Y2Ni2In3 (C2/m) by DFT (r2SCAN) => cell volume per atom 20.6 Å³/atom
NbPtZn (Immm) by DFT (r2SCAN) => cell volume per atom 15.3 Å³/atom
TaIr3 (R-3m) by DFT (r2SCAN) => cell volume per atom 14.8 Å³/atom [lab value: TaIr3 (Pm-3m): volume = 14.67 Å³/atom (diffraction)]
Na2Ni(C5O5)2·6H2O (#2) by r²SCAN+U+rVV10 => cell volume per atom 9.8 Å³/atom [lab value: volume = 10.29 Å³/atom (295 K, diffraction)]
Sc12Ni5Sn (#71) by DFT (r2SCAN) => cell volume per atom 19.7 Å³/atom
PdSnSeS2 (C2/m) by optB88-vdW => cell volume per atom 25.3 Å³/atom
Sr2Pt4Ga3Si (#115) by DFT (r2SCAN) => cell volume per atom 19.4 Å³/atom
α-Ga2O3 (R-3c) by PET-OMAD-S (machine-learned potential) => cell volume per atom 9.7 Å³/atom [lab value: Ga2O3 (C2/m): volume = 10.44 Å³/atom (273 K, diffraction)]
AcZnPuO6 (P312) by DFT (r2SCAN) => cell volume per atom 15.1 Å³/atom
Zr3Pd2Pt2As4 (#42) by PET-MAD-S 1.6 (machine-learned potential) => cell volume per atom 20.1 Å³/atom
Na2PbNpBr8 (#10) by r²SCAN+U => cell volume per atom 34.6 Å³/atom
AgCu2SiS4 (#121) by PET-MAD-S 1.6 (machine-learned potential) => cell volume per atom 18.7 Å³/atom
MgTiSb2F12 (#143) by r²SCAN+rVV10 => cell volume per atom 14.1 Å³/atom
Sc4AlGe7 (#119) by DFT (r2SCAN) => cell volume per atom 18.3 Å³/atom
Cu2Ag (#129) by PET-OMat-S (machine-learned potential) => cell volume per atom 14.4 Å³/atom
CdZnGeSe4 (#82) by r²SCAN+rVV10 => cell volume per atom 25.1 Å³/atom
Ru2P (diruthenium phosphide) (#189) by DFT (r2SCAN) => cell volume per atom 13.2 Å³/atom [lab value: Ru2P (Pnma): volume = 13.09 Å³/atom (diffraction)]
Ti4W6O25 (Cmmm) by r²SCAN+U => cell volume per atom 12.9 Å³/atom
CdSb2 (#96) by DFT (PBEsol) => cell volume per atom 35.0 Å³/atom
Mg2Cd2Te3Se (C2) by r²SCAN+rVV10 => cell volume per atom 32.1 Å³/atom
lithium niobite (LiNbO2) by PET-MAD-S 1.6+D3(BJ) (machine-learned potential) => cell volume per atom 9.4 Å³/atom [lab value: volume = 9.66 Å³/atom (diffraction)]
In3GaO (#221) by DFT-LDA => cell volume per atom 20.8 Å³/atom
LiMnAs (P4/nmm) by DFT (PBEsol) (remark: not the ground state) => cell volume per atom 13.3 Å³/atom
Sr4Pd8Bi3Sb (Fmm2), +1.5% biaxial strain in the (010) plane by DFT (r2SCAN) => cell volume per atom 24.7 Å³/atom
AlInSe3 (#160) by DFT-LDA => cell volume per atom 23.7 Å³/atom
BaCaSi4 (#20) by hybrid DFT (HSE06) => cell volume per atom 23.3 Å³/atom
YGe3 (Cmcm), at 8 GPa by DFT (r2SCAN) => cell volume per atom 19.0 Å³/atom
Sn2GeSi5 (#38) by DFT (PBEsol) => cell volume per atom 23.6 Å³/atom
YAu2InSe5 (#2) by r²SCAN+rVV10 => cell volume per atom 27.5 Å³/atom
Ag2Al (#139) by hybrid DFT (HSE06) => cell volume per atom 16.6 Å³/atom
Ga2AlAs3 (#186) by PET-OMat-S (machine-learned potential) => cell volume per atom 23.7 Å³/atom
L11 PdAg by DFT (r2SCAN) => cell volume per atom 15.9 Å³/atom